Simulation summary

1. CaLa₂HfO₆ in P2₁/c, #14: r2SCAN electron density of states mass 3.0 m_e, effective density of conduction states at 300 K 1.3e+20 per cm³, distance to the next conduction band 0.13 eV, hole mass 4.0 m_e, hole density of states mass 9.7 m_e, effective density of valence states at 300 K 7.6e+20 per cm³
2. LuRuGe in Pnma: r²SCAN+rVV10 shear modulus 52 GPa, Young's modulus 141 GPa
3. LaCo₂Ga in R-3m, #166: HSE06 lowest optical phonon at the zone centre (negative if imaginary) 65.34 cm⁻¹
4. HgZn₄As₃ in R-3m, #166: PBEsol density 7.160 g/cm³, mean distance to the nearest neighbour 2.562 Å, lattice constant a 4.088 Å, lattice constant c 33.02 Å, mean distance from the Hg site to its 6 nearest neighbours 3.043 Å
5. K2Co2(SO4)3 in P212121: r²SCAN+U gap slope with pressure -18.3 meV/GPa, calculated gap slope with log volume 1.12 eV, calculated least direct gap slope with log volume 1.12 eV, log moment slope with log volume 0.00, hydrostatic bulk modulus 61.4 GPa
6. CuAl3P2Se2 in P-4m2, Co on Cu's site, in the growth that favours it most: r²SCAN with HSE06 band edges (remark: further charges may be stable) formation energy with Fermi level at valence band top (charge +1) 0.23 eV, formation energy with Fermi level at valence band top (charge 0) 1.28 eV
7. CaLa2Fe3Ru3Ge6 in I-4m2, double counting: fixed, bands: r2scan, kelvin: 600: r²SCAN+DMFT at 600 K with a fixed double counting magnetic ions' share of the states at the poorer edge of the gap by DMFT, taken as 0 if there is no gap or a wide band sets it 0.00 %
8. ordered SnS₁.₅Se₀.₅ in Cm, #8: HSE06@PBE calculated band gap 1.8 eV
9. Sr₃Fe₂RuO₉ in P-3m1, #164, (01-12) facet, top layer half a layer of O, then SrRu₀.₅O (out of SrRuO), half a layer of O and SrFeO: r2SCAN work function 4.2 eV
10. RuSn₂ in I4/mcm, #140: PBEsol+SOC plasma energy 5.3 eV, root mean square Fermi speed 0.59 ×10⁶ m/s, states of both spins at Fermi level 0.59 per eV per atom, electron phonon coupling lambda 0.60, transport electron phonon coupling 0.57, phonon energy below which half of the transport coupling lies 10 meV
11. Si in C2/m, #12: r2SCAN highest polar longitudinal frequency 500 cm-1; vs expt.: Si (diamond, Fd-3m): zone-centre LO phonon 15.69 THz
12. ordered Hf₀.₅Zr₀.₅Au₂ in P4/mmm, #123: Meep, on r²SCAN wire-grid extinction ratio at 248 nm 39.1 dB, wire-grid transmittance at 248 nm 42 %
13. TiPdSb in Pnma, #62: r2SCAN energy of formation -0.6 eV/atom
14. Ca₂Bi₃ in Immm, #71: r²SCAN+rVV10 states at the Fermi level per eV per atom of its element (Ca 3d) 0.25, states at the Fermi level per eV per atom of its element (Bi 6s) 0.030, states at the Fermi level per eV per atom of its element (Bi 6p) 0.58
15. Mg₄Zr₁₅O₃₄ in P-1, #2, (1-10) facet: r2SCAN surface energy 1.2 J/m2
16. Ca2GaNbO6 in I4/m: PBEsol volume 11 Å³/atom
17. Mg₂CdZnTe₄ in Cm, #8: PBEsol energy of formation -0.6 eV/atom
18. LuV₂O₆ in P-1, #2: r²SCAN+U energy above hull 65 meV/atom, density 5.89 g/cm³
19. Cr₃MnAl₂ in P4mm, #99: r2SCAN volume 14 Å³/atom
20. ordered W₀.₃₇₅Mo₀.₆₂₅ in C2, #5, at the lattice parameters of Ta₃Mo₅: PBEsol phonon-limited resistivity at 300 K 7 μΩ cm
21. Mg₃CrN₄ in Pmn2₁, #31: r²SCAN+SOC r2SCAN gap with the coupling 2.03 eV
22. FeCo₂CuN in P4/mmm, #123: r2SCAN shear modulus 88.2 GPa, Young's modulus 231 GPa, Poisson ratio 0.31, density 7.97 g/cm³, hydrostatic bulk modulus 199 GPa, universal anisotropy index 0.91
23. Sr₂Zn₅Sn in Cmcm, #63: r2SCAN colour CIELAB (L*) 82, colour CIELAB (a*) -4, colour CIELAB (b*) 7, colour CIELAB (C*) 8
24. Ca4AsPO in I4mm, La on Ca's site, site 2a at 0 0 0.35, in the growth that favours it most: r²SCAN with HSE06 band edges formation energy with Fermi level in mid gap -0.29 eV
25. La2CoPt3Ge4 in P-4m2: r2SCAN states at Fermi level with spin-orbit coupling 0.44 per eV per atom
26. Li₄Sn₃O₈ in R-3m, #166: HSE06 energy of formation -1.7 eV/atom
27. C₂H₃KN₈O₂ in P-1, #2, conduction-band electrons: r²SCAN+SOC Seebeck coefficient at 300 K (doping 1e+18 per cm³) -643 μV/K, Seebeck coefficient at 300 K (doping 1e+19 per cm³) -445 μV/K, Seebeck coefficient at 300 K (doping 1e+20 per cm³) -249 μV/K
28. rutile GeO₂ in P4₂/mnm, #136: LDA volume 9 Å³/atom; vs expt.: volume 9.21 Å³/atom (diffraction)
29. La₂Si₃O₉ in P6₃/m, #176: r2SCAN electron density of states mass 2.8 m_e, effective density of conduction states at 300 K 1.2e+20 per cm³, distance to the next conduction band 0.06 eV, hole mass 3.8 m_e, hole density of states mass 5.8 m_e, effective density of valence states at 300 K 3.5e+20 per cm³
30. Sr₄O(SeO₃)Se₂ in Pm, #6, point defect Hᵢ, at the defect's most favorable μ limit: r²SCAN with HSE06 band edges formation energy with Fermi level in mid gap 0.43 eV
31. Mg₃MnTe₄ in P-4m2, #115, absolute temperature 300 K: r²SCAN+rVV10 lattice thermal conductivity (a) 10 W/(m K), lattice thermal conductivity (b) 10 W/(m K), lattice thermal conductivity (c) 10 W/(m K)
32. Ni₂AuIn₂ in P4/mbm, #127, (100) facet, 3.4 Å slab: PBEsol surface energy 1.4 J/m2